Computed values

When TaHfC2 (alloy, Fm-3m) is measured, the linear thermal expansion coefficient is 7.41 10⁻⁶/K (95.7% dense, 298 to 2273 K).
Task: estimate the PET-OMAD-S (machine-learned potential) result for TaHfC2 (space group P4/mmm).
Answer: lowest zone-center optical phonon frequency (negative if imaginary) 152.3 cm^-1, orientation-averaged linear thermal expansion coefficient αL(300 K) 6.135 ppm/°C, α⊥c(300 K) 6.257 ppm/°C, linear thermal expansion coefficient parallel to the c axis at 300 K 5.892 ppm/°C, mean Gruneisen parameter ⟨γ⟩ (300 K) 1.834 and CP(T = 300 K) 75.16 J/(mol K)

Task: estimate the PBEsol, harmonic result for Na2La2Fe2Cl3 (space group P-3m1).
Answer: ω_upper/ω_lower for the first phonon band gap (PBEsol, 1 if none) 1, phonon zero-point energy (ZPE) with the PBEsol functional 24.9 meV per atom and vibrational entropy at 298 K (PBEsol) 344.7 J/(mol K)

Task: estimate the PET-MAD, by thermodynamic integration result for LuPtGe (space group Pnma).
Answer: melting temperature Tm calculated with a foundation potential 1848 K, heat of fusion by a universal potential 97.8 kJ/mol and volume change on melting (universal potential) 9.1 %

In the lab, PbTe (Fm-3m) shows a linear thermal expansion coefficient of 19.8 10⁻⁶/K (cubic, 300 K), a Grüneisen parameter of 2.03 (rocksalt, temperature-independent value, diffraction), a heat capacity of 50.5 J/(mol K) (298 K) and a standard entropy of 110 J/(mol K) (298 K).
Task: estimate the DFT-PBE result for rock-salt PbTe (space group Fm-3m).
Answer: orientation-averaged linear thermal expansion coefficient αL(300 K) 25.65 ppm/°C, mean Gruneisen parameter ⟨γ⟩ (300 K) 2.592, CP(T = 300 K) 52.42 J/(mol K) and entropy S at T = 298.15 K 113.74 J/(mol K)